Simulation summary

delafossite PdCoO2 (ε_[0001] = -1%, uniaxial) was studied in PBEsol+DMFT, where its electronic heat capacity coefficient γ equals 1.388 mJ/(mol K²). As measured, unstrained PdCoO2 (R-3m) has a Sommerfeld coefficient of 1.28 mJ/(mol K²).